DFT results

Formula & Space group & System & observed & Functional & Remark & Result \\
\hline
La4IrS3 & Cmmm & - & - & r²SCAN+rVV10 & - & energy above hull 32 meV/atom; cohesive energy 6.22 eV/atom; states at Fermi level 0.66 per eV per atom; unenhanced Sommerfeld coefficient 12.40 mJ/(mol K²); density 6.75 g/cm³; formation energy with spin-orbit coupling -1.996 eV/atom \\
Cu3Sn with Au on 6 of 30 Cu sites and Ga on 2 of 10 Sn sites & - & - & - & r²SCAN & - & volume change on forming from the elements -7.62 %; heat of formation -0.0259 eV/atom; energy above competing phases 0.057 eV/atom \\
P1 Si1 Ti1 & P4/nmm & +0.5% uniaxial strain along [110] & - & PBEsol+DMFT & - & electronic heat capacity coefficient γ 2.727 mJ/(mol K²) \\
Pt1 Sc1 Sn1 & P-62c & - & - & r²SCAN & - & energy above hull 28 meV/atom; cohesive energy 5.40 eV/atom; states at Fermi level 0.43 per eV per atom; unenhanced Sommerfeld coefficient 3.06 mJ/(mol K²); density 10.21 g/cm³; formation energy with spin-orbit coupling -1.068 eV/atom \\
Ni7 V5 & C2/m & - & - & r²SCAN & - & energy above hull 36 meV/atom; cohesive energy 4.84 eV/atom; states at Fermi level 0.79 per eV per atom; unenhanced Sommerfeld coefficient 22.3 mJ/(mol K²); density 8.07 g/cm³ \\
rock-salt calcium telluride (CaTe) & - & - & standard entropy 80.8 J/(mol K) (B1, 298.15 K) & PET-OMAD-S (machine-learned potential) & - & mean linear thermal expansion coefficient at 300 K 13.71 10⁻⁶/K; mean Grüneisen parameter at 300 K 1.308; heat capacity at constant pressure at 300 K 49.00 J/(mol K); entropy at 298.15 K 80.66 J/(mol K) \\
Pd3HgH & Pm-3m & - & - & r²SCAN & - & energy above hull 0.0 meV/atom; cohesive energy 3.22 eV/atom; states at Fermi level 0.61 per eV per atom; unenhanced Sommerfeld coefficient 7.25 mJ/(mol K²); density 12.95 g/cm³; formation energy with spin-orbit coupling -0.210 eV/atom \\
Rh4 Sr1 Y1 & F-43m & - & - & r²SCAN & - & energy above hull 12 meV/atom; cohesive energy 5.13 eV/atom; states at Fermi level 0.69 per eV per atom; unenhanced Sommerfeld coefficient 9.72 mJ/(mol K²); density 8.95 g/cm³ \\
lead dioxide (PbO2) & Pnma & - & PbO2 (P42/mnm): standard entropy 68.6 J/(mol K) (298.15 K) & r²SCAN & - & vibrational entropy (50 K) 7.5 J/(mol K); vibrational entropy (100 K) 21.0 J/(mol K); vibrational entropy (200 K) 48.0 J/(mol K); vibrational entropy (298 K) 70.2 J/(mol K); vibrational entropy (600 K) 117.0 J/(mol K); vibrational entropy (1000 K) 153.9 J/(mol K) \\
amorphous Ta52Ba19Ti17Zr12 oxide & - & - & - & r²SCAN+rVV10 & a learned potential made the glass & vibrational entropy at 300 K 2.55 k_B per atom; zero-point energy 68.4 meV/atom \\
dibarium ferrite (Ba2Fe2O5) & Imma & - & - & a learned potential, harmonic, on a structure that the potential relaxed and DFT didn't & - & ratio of the lowest phonon gap's upper edge to its lower (1 if there is no gap) by a learned potential 1.1; zero-point energy by a learned potential 53.0 meV per atom; vibrational entropy at 298 K by a learned potential 219.6 J/(mol K) \\
Au5 Ti3 & P4/mmm & - & - & PBEsol+DMFT & - & electronic heat capacity coefficient γ 26.024 mJ/(mol K²) \\
Ba3Bi4O12 & Im-3m & - & - & r²SCAN & - & energy above hull 21 meV/atom; cohesive energy 4.34 eV/atom; states at Fermi level 0.08 per eV per atom; unenhanced Sommerfeld coefficient 3.6 mJ/(mol K²); density 7.63 g/cm³; formation energy with spin-orbit coupling -1.637 eV/atom \\
Ag1 Ca6 Zn5 & Cmmm & - & - & r²SCAN & - & energy above hull 31 meV/atom; cohesive energy 2.13 eV/atom; states at Fermi level 0.63 per eV per atom; unenhanced Sommerfeld coefficient 17.8 mJ/(mol K²); density 3.82 g/cm³ \\
V4MoS8 & P63/mmc & - & - & r²SCAN & - & isochoric heat capacity (50 K) 29 J/(mol K); isochoric heat capacity (100 K) 113 J/(mol K); isochoric heat capacity (200 K) 230 J/(mol K); isochoric heat capacity (298 K) 276 J/(mol K); isochoric heat capacity (600 K) 311 J/(mol K); isochoric heat capacity (1000 K) 320 J/(mol K) \\
Ir5Zn2GaB2 & P4/mbm & - & - & r²SCAN & - & energy above hull 22 meV/atom; cohesive energy 5.70 eV/atom; states at Fermi level 0.22 per eV per atom; unenhanced Sommerfeld coefficient 5.2 mJ/(mol K²); density 15.52 g/cm³; formation energy with spin-orbit coupling -0.303 eV/atom \\
B9 N1 Sc1 & R-3m & - & - & r²SCAN & - & energy above hull 0.0 meV/atom; cohesive energy 6.42 eV/atom; states at Fermi level 0.08 per eV per atom; unenhanced Sommerfeld coefficient 2.2 mJ/(mol K²); density 2.99 g/cm³ \\
Al1 Cr1 F6 & R-3 & - & - & r²SCAN+U & - & vibrational entropy (50 K) 4.8 J/(mol K); vibrational entropy (100 K) 28.0 J/(mol K); vibrational entropy (200 K) 88.0 J/(mol K); vibrational entropy (298 K) 142.4 J/(mol K); vibrational entropy (600 K) 262.4 J/(mol K); vibrational entropy (1000 K) 360.0 J/(mol K) \\
B1 Cu2 H2 Li1 O10 P2 & C2/c & - & - & r²SCAN & - & isochoric heat capacity (50 K) 36 J/(mol K); isochoric heat capacity (100 K) 101 J/(mol K); isochoric heat capacity (200 K) 202 J/(mol K); isochoric heat capacity (298 K) 270 J/(mol K); isochoric heat capacity (600 K) 369 J/(mol K); isochoric heat capacity (1000 K) 409 J/(mol K) \\
Pt2Sn & Pnma & - & - & r²SCAN & - & energy above hull 73 meV/atom; cohesive energy 5.26 eV/atom; states at Fermi level 0.27 per eV per atom; unenhanced Sommerfeld coefficient 1.89 mJ/(mol K²); density 16.14 g/cm³; formation energy with spin-orbit coupling -0.338 eV/atom \\
La3 Ru3 Zn8 & Immm & - & - & r²SCAN & - & energy above hull 72 meV/atom; cohesive energy 3.31 eV/atom; states at Fermi level 0.51 per eV per atom; unenhanced Sommerfeld coefficient 16.8 mJ/(mol K²); density 7.75 g/cm³ \\
Ni1 Rh2 & Immm & - & - & r²SCAN & - & energy above hull 41 meV/atom; cohesive energy 5.14 eV/atom; states at Fermi level 1.39 per eV per atom; unenhanced Sommerfeld coefficient 9.81 mJ/(mol K²); density 11.4 g/cm³ \\
Ag3 Au4 La2 & Fmmm & - & - & r²SCAN & - & energy above hull 56 meV/atom; cohesive energy 3.89 eV/atom; states at Fermi level 0.56 per eV per atom; unenhanced Sommerfeld coefficient 11.79 mJ/(mol K²); density 11.87 g/cm³; formation energy with spin-orbit coupling -0.535 eV/atom \\
La3TmCu28O48 & Fm-3 & element: Tm & - & r²SCAN+U, harmonic, at constant volume & - & harmonic heat capacity at 298 K by r2SCAN+U 1512 J/(mol K) \\
Ba4 F1 N2 & R-3m & - & - & r²SCAN+rVV10 & - & energy above hull 0.0 meV/atom; cohesive energy 4.20 eV/atom; states at Fermi level 0.33 per eV per atom; unenhanced Sommerfeld coefficient 5.39 mJ/(mol K²); density 5.12 g/cm³ \\
Co1 K2 Se2 & Ibam & - & - & r²SCAN+rVV10 & - & isochoric heat capacity (50 K) 53.0 J/(mol K); isochoric heat capacity (100 K) 93.5 J/(mol K); isochoric heat capacity (200 K) 115.0 J/(mol K); isochoric heat capacity (298 K) 120.0 J/(mol K); isochoric heat capacity (600 K) 123.5 J/(mol K); isochoric heat capacity (1000 K) 124.5 J/(mol K) \\
Hf4 N2 P1 Zn1 & P-6m2 & - & - & r²SCAN & - & energy above hull 124 meV/atom; cohesive energy 6.28 eV/atom; states at Fermi level 0.22 per eV per atom; unenhanced Sommerfeld coefficient 4.08 mJ/(mol K²); density 11.56 g/cm³; formation energy with spin-orbit coupling -1.291 eV/atom \\
Hf1 Te4 Ti1 & P2/m & - & - & r²SCAN+rVV10 & - & energy above hull 11 meV/atom; cohesive energy 4.50 eV/atom; states at Fermi level 0.32 per eV per atom; unenhanced Sommerfeld coefficient 4.50 mJ/(mol K²); density 7.02 g/cm³; formation energy with spin-orbit coupling -0.891 eV/atom \\
Ba1 O6 Pb1 Si2 & Cmcm & - & - & r²SCAN, harmonic, at constant volume & - & harmonic heat capacity at 298 K by r2SCAN 177 J/(mol K) \\
brookite (titanium dioxide) (TiO2) & - & - & volume 10.72 Å³/atom (diffraction), density 4.119 g/cm³ (brookite, 298 K, X-ray diffraction), heat capacity 53.7 J/(mol K) (brookite, 292 to 322 K); TiO2 (rutile, P42/mnm): bulk modulus 211.5 GPa (adiabatic) & r²SCAN & - & volume at 300 K 10.83 Å³/atom; density at 300 K 4.08 g/cm³; static bulk modulus 216 GPa; bulk modulus at 0 K 210 GPa; bulk modulus at 300 K 207 GPa; heat capacity at constant pressure at 300 K 56.1 J/(mol K) \\
Cu1 Hf1 Ru2 & P4/mmm & - & - & PBEsol+DMFT & - & electronic heat capacity coefficient γ 14.780 mJ/(mol K²) \\
Er1 K3 O9 Os2 & P-3m1 & - & - & r²SCAN & - & energy above hull 0.0 meV/atom; states at Fermi level 0.27 per eV per atom; unenhanced Sommerfeld coefficient 9.4 mJ/(mol K²); density 6.94 g/cm³; net moment without 4f moments 0.00 μB per formula unit; formation energy with spin-orbit coupling -1.931 eV/atom \\